First-principles data

1. ZnAg2GeTe2Se2 (space group P1): HSE calculated band gap Eg 1.06 eV
2. SnHfBr6 (space group P-31c): HSE calculated band gap Eg 3.44 eV
3. Ag3KRb2Sb2 (space group R-3m), (10-10)-plane biaxial strain: +2%, cell clamped out of plane: GW (G₀W₀@r2SCAN) calculated band gap Eg 2.02 eV
4. GaScBa2S5 (space group Cmc21): HSE calculated band gap Eg 2.83 eV
5. InLuC3N6 (space group R3): TPSSh calculated band gap Eg 3.41 eV
6. Na2MgSiS4 (space group Pc): r2SCAN+rVV10 calculated band gap Eg 3.87 eV
7. HgGeF6 (space group R-3): HSE calculated band gap Eg 4.91 eV
8. PaNi2K3O6 (space group C2/m): HSE calculated band gap Eg 4.79 eV
9. Fe3Se (space group Cmcm): HSE calculated band gap Eg 0.00 eV
10. HfTiN (space group C2/m): HSE calculated band gap Eg 0.00 eV
11. C12H8Cl2N2Pb (space group C2/c): r2SCAN+rVV10 calculated band gap Eg 2.44 eV
12. Al4CoNb2 (space group Cm), alternating spin-up and spin-down (001) planes: HSE calculated band gap Eg 0.00 eV
13. B2 thallous bromide, structure from r2SCAN with the rVV10 vdW correction: r2SCAN0 calculated band gap Eg 3.41 eV [expt.: band gap = 2.7 eV (CsCl type, approximate)]
14. UInMg2S6 (space group R3): HSE calculated band gap Eg 2.22 eV
15. vanadium(III) oxide chloride (space group Pmmn): r2SCANh calculated band gap Eg 2.30 eV [expt.: band gap = 2.0 eV (orthorhombic layered oxyhalide (FeOCl type), optical absorption)]
16. niobium(II) oxide (space group Pm-3m), [111] axis strained uniaxially by -0.5%: MS2 calculated band gap Eg 0.00 eV [expt.: unstrained NbO (Pm-3m): band gap = 0 eV (a metal, no gap)]